Calculated properties

| compound | symmetry | functional | result | experiment |
|---|---|---|---|---|
| Cu3Ti(PO4)4 | Pm | HSE06 | computed least direct gap 1.61 eV | - |
| double perovskite Sr2CaWO6 | P21/c | HSEsol | computed least direct gap 4.75 eV | band gap 3.6 eV (powder, diffuse reflectance) |
| MgTeO4 | P2/c | HSE06 | computed least direct gap 3.73 eV; computed band gap with spin-orbit coupling 3.62 eV; computed least direct gap with spin-orbit coupling 3.73 eV | - |
| NaSrHfSbO6 | F-43m | HSE06 | computed least direct gap 5.46 eV; computed band gap with spin-orbit coupling 5.46 eV; computed least direct gap with spin-orbit coupling 5.46 eV | - |
| ordered Cs0.5K0.5MgHF2 | Pmmm | HSE06 | computed least direct gap 6.73 eV; computed band gap with spin-orbit coupling 6.73 eV | - |
| Ba2Zn2B6O13 | P-1 | HSE06 | computed least direct gap 6.05 eV; computed band gap with spin-orbit coupling 5.97 eV | - |
| AcNbO4 | I41/a | HSE06 | computed least direct gap 6.07 eV | - |
| Rb3La2PuO6 | C2/m | HSE06 | computed least direct gap 2.38 eV | - |
| C13H12N4O | P21 | HSE06 | computed least direct gap 4.61 eV; computed band gap with spin-orbit coupling 4.54 eV | - |
| Ba2MnRuO6 | I4/mmm | HSE06 | computed least direct gap 1.50 eV | - |
| CsCeS2 | R-3m | r2SCAN+rVV10 | computed least direct gap 0.66 eV | - |
| Li2Cu2NpS4 | C2/m | HSE06 | computed least direct gap 1.83 eV | - |
| GeTe | Pnma | GW (G0W0 from r2SCAN) | computed least direct gap 1.00 eV; quasiparticle weight at valence top 0.77; quasiparticle weight at conduction bottom 0.77; computed band gap with spin-orbit coupling 0.63 eV; computed least direct gap with spin-orbit coupling 0.95 eV | GeTe (amorphous): optical gap 0.5 eV (300 K, photon energy where absorption coefficient is 100 cm-1, optical absorption) |
| C26H22N6 | P-1 | HSE06 | computed least direct gap 3.05 eV; computed band gap with spin-orbit coupling 2.94 eV | - |
| dugganite-type Pb3Zn3V2TeO14 | - | GW (G0W0 from r2SCAN) | computed least direct gap 5.21 eV; quasiparticle weight at valence top 0.77; quasiparticle weight at conduction bottom 0.83; computed band gap with spin-orbit coupling 4.58 eV; computed least direct gap with spin-orbit coupling 5.01 eV | band gap 3.68 eV (trigonal) |
| K3PuO4 | Cmmm | HSE06 | computed least direct gap 3.15 eV | - |